Computed values

When NaPtPS4 in I4/mcm is calculated with WC, the formation energy is -0.65 eV per atom. We ran r2SCAN meta-GGA on ZnAl2B28 in P1 and found that its formation energy is -0.04 eV per atom. In the lab, TiB2 (P6/mmm) shows a formation enthalpy of -323.9 kJ/mol. We ran r2SCAN meta-GGA on AlB2-type TiB2 in P6/mmm and found that its formation energy is -1.11 eV per atom. We ran r2SCAN meta-GGA on LaIn5 in Immm and found that its formation energy is -0.39 eV per atom. We ran r²SCAN+U+rVV10 on Rb2CrI4 in I4/mmm and found that its formation energy is -1.20 eV per atom. When Zr6FeBi2 in P-62m is calculated with r2SCAN meta-GGA, the formation energy is -0.34 eV per atom. When La2Si2O7 in C2/m is calculated with r2SCAN meta-GGA, the formation energy is -3.48 eV per atom. We ran r2SCAN meta-GGA on AcFePdH6 in P-6m2 and found that its formation energy is -0.33 eV per atom.